InNa₃P₂ (P2₁/c)
functional: r2SCAN meta-GGA
mean Bader atomic volume of sodium: 10.0 Å^3
mean Bader atomic volume of indium: 22.3 Å^3
mean Bader atomic volume of phosphorus: 39.7 Å^3

ZnNiAlO4 (C2/c), at 300 K
functional: r²SCAN+U
intragranular κ_lat along the a axis (grain size 100 nm): 13 W/m-K
intragranular κ_lat along the b axis (grain size 100 nm): 12 W/m-K
c-axis lattice thermal conductivity of a single 100 nm grain: 13 W/m-K

Sr₄SbAsO (I4mm), V_{As} center
functional: r²SCAN+rVV10 with HSE06 band edges
emission FWHM at 300 K for electron capture in charge state +2: 0.34 eV

GaBa₂SbO₆ (Fm3̄m)
functional: r2SCAN meta-GGA
ωLO,max: 671 cm-1

Zr6P2O (C2/m)
functional: r2SCAN meta-GGA
total magnetic moment per atom: 0.00 μB per atom

CuYTe₂ (P3m1), Yᵢ center, at the chemical potential limit most favorable to the defect
functional: r²SCAN+rVV10 with HSE06 band edges
remark: further charges may be stable
formation energy E_f of the defect with charge +1 for a Fermi level at the top of the valence band: 2.91 eV

Ba₂OTe (P4/nmm)
functional: HSEsol
ε_inf: 4.81
frequency of the lowest Γ-point optical mode: 37 cm-1
highest Γ-point phonon frequency including LO–TO splitting: 444 cm-1

MoK₂H₇ (C2/c)
functional: r2SCAN meta-GGA
atomic volume: 11.0 A^3/atom

LaCu2P2 (P-3m1)
functional: r2SCAN meta-GGA
DOS-weighted average of E − EF over occupied P 3p states: -3.02 eV

SnCa₃H₂ (Cmcm)
functional: r²SCAN with spin–orbit coupling
remark: The undoped crystal's own electrons and holes change the coefficient by 10 μV/K or more up to 10¹⁹ per cm³ at 600 K and up to 10²⁰ at 900 K, and the second set's often at heavier doping and lower temperature too. Those values, of which some even have their sign reversed, hang on the gap, and on giving electrons and holes the same relaxation time. r2SCAN usually makes a gap too narrow. HSE06 gives these bands a gap of 0.51 eV
relaxation-time-normalized electrical conductivity of the undoped crystal parallel to the c axis at 300 K: 0.0022 ×10¹⁸ per Ω m s
relaxation-time-normalized electrical conductivity of the undoped crystal parallel to the c axis at 600 K: 0.23 ×10¹⁸ per Ω m s
relaxation-time-normalized electrical conductivity of the undoped crystal parallel to the c axis at 900 K: 1.5 ×10¹⁸ per Ω m s

Cr2CoIr8 (C2/m)
functional: r2SCAN meta-GGA
ρ × λ (worst axis): 22.4 ×10⁻¹⁶ Ω m²

Sn₂PtMg₆ (Immm)
functional: r2SCAN meta-GGA
principal EFG component Vzz at the Sn site: -7.29 ×10²¹ V/m²
ηQ(Sn): 0.60

Hg2SO4 (P2/c)
functional: r²SCAN+rVV10
electron effective mass for density of states calculations: 0.44 mₑ
300 K effective density of conduction-band states NC: 7.3e+18 cm^-3
spacing of the two lowest CBs: 1.25 eV
mh*: 0.55 mₑ
hole DOS mass mdh: 0.61 mₑ
Nv at 300 K: 1.2e+19 cm^-3

chalcopyrite MgSiP2 (I-42d), -4.5% uniaxial strain along [110], other dimensions held
functional: GW (G₀W₀@r²SCAN)
theoretical minimum vertical band gap: 2.157 eV
lab value: unstrained MgSiP2 (I-42d): band gap = 2.2 eV

Sr5Ge5Si2 (C2/m)
functional: r2SCAN meta-GGA
atomic volume: 26.7 A^3/atom

YbCuW2O8 (P2/c), (011) surface, ending in half a plane of O over CuO
functional: r2SCAN meta-GGA
surface relaxation Δz of the outer O atoms (relative to the slab center, outward positive): 0.09 Å

AlAuSc₂ (Amm2)
functional: r2SCAN meta-GGA
principal EFG component Vzz at the Al site: 2.68 ×10²¹ V/m²
ηQ(Al): 0.00
Al NQCC (absolute value): 9.50 MHz
Al NQR frequency ν_NQR (highest line): 2.85 MHz

Sc3Ru2Ga (P4/mmm)
functional: DFT (PBEsol)
minimum optical phonon frequency ω_min at the Γ point (imaginary modes negative): 99.83 cm-1
ab-plane electron-phonon resistivity at 300 K: 8.390 uOhm cm
phonon resistivity ρph parallel to c at T = 300 K: 16.30 uOhm cm
electron-phonon coupling strength λ: 0.278
electron mean free path λ (300 K): 12.49 nm

Rh₄BaNaP₄ (Cmmm)
functional: r2SCAN meta-GGA
principal EFG component Vzz at the Na site: -0.23 ×10²¹ V/m²
ηQ(Na): 0.79
Na NQCC (absolute value): 0.581 MHz
Na NQR frequency ν_NQR (highest line): 0.319 MHz
principal EFG component Vzz at the Ba site: -6.29 ×10²¹ V/m²
ηQ(Ba): 0.38

AmAuBr₆ (C2/m)
functional: r²SCAN+rVV10 shifted to the HSE06 gap
theoretical absorption onset energy minus bandgap: 0.05 eV
direct optical absorption onset E_onset at 10 μm⁻¹: 1.36 eV
ideal solar conversion efficiency of a 0.5 micron thick PV cell without phonon-assisted absorption: 31.3 %

BaSrHgAs2 (Cmc21)
functional: HSE06 hybrid DFT
theoretical band gap: 0.71 eV

Ga₃In₅Sb₈ (R3m)
functional: r2SCAN meta-GGA
formation enthalpy: -0.22 eV/atom

Ta₁₅C₁₃(130) surface (Immm)
functional: DFT (PBEsol)
surface formation energy: 1.95 J m-2

ZnCdMg₂Se₄ (P4̄m2)
functional: MACE-MPA-0 (machine-learned potential)
minimum optical phonon frequency ω_min at the Γ point (imaginary modes negative): 42.11 cm-1

GaNiFe (P3m1)
functional: r2SCAN meta-GGA
density of states at the Fermi level: 0.49 per eV per atom

KTl4Np3O12 (Im-3m)
functional: r2SCAN meta-GGA
dNN(Np–O): 1.84 Å
dNN(K–O): 2.53 Å
dNN(Tl–O): 3.09 Å

C₁₆H₄₀Br₆Mg₄O₅ (I4̄)
functional: r²SCAN+rVV10
dNN(H–C): 1.09 Å
dNN(C–O): 1.45 Å
dNN(Mg–O): 1.96 Å
dNN(Mg–Br): 2.59 Å

Al2TeS2 (I41md), holes
functional: HSE06 with spin–orbit coupling
absolute Seebeck coefficient S(T = 600 K) at doping level N = 1e+18 cm⁻³: 764 uV/K
absolute Seebeck coefficient S(T = 600 K) at doping level N = 1e+19 cm⁻³: 566 uV/K
absolute Seebeck coefficient S(T = 600 K) at doping level N = 1e+20 cm⁻³: 367 uV/K
absolute Seebeck coefficient S(T = 600 K) at doping level N = 1e+21 cm⁻³: 170 uV/K

Y3AlO (Pm-3m)
functional: HISS
minimum optical phonon frequency ω_min at the Γ point (imaginary modes negative): 158.5 cm-1

GaSrF₆ (R3̄m)
functional: r2SCAN meta-GGA
remark: elastically unstable
density: 4.46 g/cm^3

film of Fm3̄m SrF₂(111) on I4̄2m Zr₃GeO₈(001)
functional: r²SCAN+rVV10 with HSE06 band edges
valence band discontinuity ΔEv (positive if higher in the film): -2.35 eV
conduction band discontinuity ΔEc (positive if higher in the film): 1.01 eV

EuSbO4 (P21/c), at 600 K
functional: r2SCAN meta-GGA
κ_lat (a axis): 2.0 W/m-K
lattice thermal conductivity along the b axis: 3.2 W/m-K
κL,c: 3.4 W/m-K